Computed values

compound  symmetry  case  lab value  method  remark  result
Tl2HgSn3Br8  R3m  -  -  r2SCAN+rVV10  -  computed smallest direct gap 2.32 eV; bandgap calculated with spin–orbit coupling (SOC) 2.07 eV
LiTlO  Pmmn  -  -  r2SCAN+rVV10  -  ΔEf -1.3 eV atom⁻¹
α-AgGaO2  R-3m  at a temperature of 600 K  -  r2SCAN  -  a-axis phonon thermal conductivity κph 8.9 W/m·K; κL along b 8.9 W/m·K; κph ∥ c 12 W/m·K
Ca2Hf7O16  R-3  temperature: 300, mass of: Ca, mass: 87.6  -  Boltzmann equation in r2SCAN, with Ca's mass set to 87.6  -  relative coherence contribution to the lattice thermal conductivity at 300 K (BTE, r2SCAN, one element's mass changed) 14.07 %; four-phonon contribution to the total scattering rate of heat-carrying phonons at 300 K with one element's mass modified (BTE, r2SCAN) 5.3 %; mean free path Λ50 at which the normalized cumulative κ_lat reaches 0.5 (r²SCAN BTE, one element's mass modified, T = 300 K) 37.9 nm; κph,a (300 K, r2SCAN BTE, modified mass for one atomic species) 4.63 W/m·K; b-axis lattice thermal conductivity at 300 K (BTE, r2SCAN) with the atomic mass of one element changed 4.63 W/m·K; phonon thermal conductivity in the c direction at 300 K from the BTE with r2SCAN force constants and one element assigned a different mass 4.69 W/m·K
Na2Pa2USe6  C2/m  -  -  r2SCAN+rVV10  -  6d orbital population per Pa atom (occupied states) 2.5; 5f orbital population per Pa atom (occupied states) 1.8; VBM-referenced center of mass of the occupied Pa 5f partial DOS -1.17 eV; 6d orbital population per U atom (occupied states) 2.2; 5f orbital population per U atom (occupied states) 3.1; VBM-referenced center of mass of the occupied U 5f partial DOS -0.82 eV
Sr2ThZrN4  P2/m  -  -  r2SCAN  -  electron effective mass for density of states calculations 0.47 m0; 300 K effective density of conduction-band states NC 8e+18 cm⁻³; energy difference between the first and second conduction bands 0.21 eV; hole effective mass 0.44 m0; m*_DOS,h 0.48 m0; valence-band effective DOS at 300 K 8.3e+18 cm⁻³
CdZnSe2  P3m1  Se vacancy, site 1b at 1/3 2/3 0.85, in the growth that favours it most  -  r2SCAN+rVV10 with HSE06 band edges  further charges may be stable  formation energy ΔEf with the Fermi level at the center of the bandgap 0.60 eV
TbInO3  P63cm  -  -  r2SCAN  4f levels left out  E_above_hull 0.0 meV per atom; crystallographic density Dx 7.57 g/cm3
Al2Ga2S5Se  C2  -  -  r2SCAN  -  hole effective mass mh* harmonically averaged over directions 0.649 m0
BiCuSCl2  Cmcm  -  -  r2SCAN  -  shear modulus of elasticity 21.4 GPa; E 55.6 GPa; Poisson's ratio σ 0.30; crystallographic density Dx 5.68 g/cm3; K 41.3 GPa; universal anisotropy 1.1
La3Ta2N6  I4/mmm  La 3d core level, reference: fcc lanthanum, in space group 225  -  r2SCAN  -  initial-state CLS -0.26 eV
Y6C2NTe3  C2/m  (010) facet, 5.6 Å slab  -  SOGGA  -  D(E) averaged from about 0.2 eV below to about 0.2 eV above EF 0.582 states/eV per atom
C28H30O2S2  P-1  external pressure of 1.5 GPa  -  r2SCAN+D4  -  hole effective mass mh* harmonically averaged over directions 1.763 m0
BaS3  P21212  at a temperature of 300 K  -  r2SCAN+rVV10  -  lattice heat conductivity 0.97 W/m·K; monoisotopic lattice thermal conductivity 0.97 W/m·K; lattice thermal conductivity at a grain size of 100 nm 0.79 W/m·K; lattice contribution to the thermal diffusivity 0.68 mm²/s; isochoric volumetric heat capacity 1.43 MJ/(m³ K); Cv-weighted anharmonic phonon linewidth as % of frequency 5.2
La2MgZn3Ge4  P-4m2  -  -  r2SCAN  -  magnitude of the Mg quadrupole coupling constant 3.44 MHz; highest pure quadrupole resonance frequency of magnesium 1.03 MHz
MgRh6Zn  C2/m  -  -  r2SCAN  -  ρλ figure of merit along the worst transport axis 14.0 ×10⁻¹⁶ Ω m²
monoclinic GaTe  C2/m  at a temperature of 300 K  -  r2SCAN+rVV10  -  median phonon group velocity (heat-carrying modes, κ_max direction) 1.4 km/s; τ_median of heat carriers along the axis of largest κ 32 ps
HgCdPo2  R3m  -  -  r2SCAN+rVV10  -  mean atomic volume 38 Å3/atom
LaNi4Au8  I4/mmm  -  -  r2SCAN  -  magnetic moment per atom 0.0 Bohr magnetons per atom
1T-Ta2CS2  P-3m1  -  -  r2SCAN+rVV10  -  mean net atomic charge of Ta from Bader analysis 1.94 e; mean net atomic charge of C from Bader analysis -2.05 e; mean net atomic charge of S from Bader analysis -0.92 e
NaSr3BiO6  R-3c  -  -  r2SCAN  -  highest longitudinal-optic (LO) polar mode frequency 594 1/cm
SrGe2  P-3m1  (01-11) surface  -  the study of adsorption in HSE06+D4 (starting from r2SCAN's structures)  -  hydrogen adsorption energy E_ads at the HSE06-D4 level -0.39 eV; sulfur adsorption energy E_ads at the HSE06-D4 level -1.54 eV; hydrogen adsorption energy minus sulfur adsorption energy using HSE06 with the D4 dispersion correction 1.15 eV
Na2AgScI6  R3  -  -  r2SCAN+rVV10  -  computed energy gap 2.6 eV
InGa2P2As  I-4m2  -  -  PBEsol  doubtful  ⟨ε∞⟩ 12.34; κl,avg (300 K) 31.68 W/m·K; lattice contribution to the thermal conductivity normal to the c axis at 300 K 34.27 W/m·K; isotropic average of the lattice thermal conductivity tensor at 300 K in the absence of isotopic disorder 32.21 W/m·K; n∞ (orientational average) 3.513
scheelite-type YVO4  -  Cl incorporated on the O sublattice  -  r2SCAN with HSE06 band edges  further charges may be stable  zero-phonon line energy E_ZPL for capture of a hole by the defect with charge 0 2.92 eV; lattice reorganization energy λ (h⁺ capture, initial q = 0) 0.84 eV; ⟨ħω⟩ (h⁺ capture, initial q = 0) 82 meV; lower bound on the electron–phonon coupling strength (Huang–Rhys S) for hole capture at defect charge 0 10.3; emission peak energy for radiative hole capture in charge state 0 2.08 eV
HfTiB4  P6/mmm  -  -  PBEsol+DMFT  -  largest long-lived d-shell local moment in the paramagnetic state 0.047 μ_B; maximum equal-time d-shell moment 1.550 μ_B; effective mass enhancement 1.055
C6H14ClNO5  P21  -  -  HSE06  -  computed energy gap 7.4 eV
Ba2TaO3N  Cmcm  valence-band holes  -  r2SCAN+SOC  -  thermopower S with 1e+18 carriers/cm³ at 600 K 590 uV/K; thermopower S with 1e+19 carriers/cm³ at 600 K 392 uV/K; thermopower S with 1e+20 carriers/cm³ at 600 K 195 uV/K; thermopower S with 1e+21 carriers/cm³ at 600 K 41 uV/K
Cmcm InI(010) on P-3m1 La2O2S(0001)  -  -  -  r2SCAN+rVV10  -  separation work 0.40 J m-2; minimum atom–atom distance between film and substrate 2.56 Å; interface dipole (ID) 0.45 eV
GeF4  I-43m  at 2 GPa  GeF4 (I-43m) at ambient pressure: volume = 16.50 Å³/atom (diffraction)  HSE06+D3  doubtful: two programs disagree under rev-vdW-DF2  mean atomic volume 14 Å3/atom
InHf3N2  P63/mmc  -  -  r2SCAN  -  magnetic moment per atom 0.0 Bohr magnetons per atom
C14H28Al4B2Br14N4  P-1  -  -  r2SCAN+rVV10  -  E_above_hull 139 meV per atom; energy of cohesion 4.10 eV atom⁻¹; crystallographic density Dx 2.51 g/cm3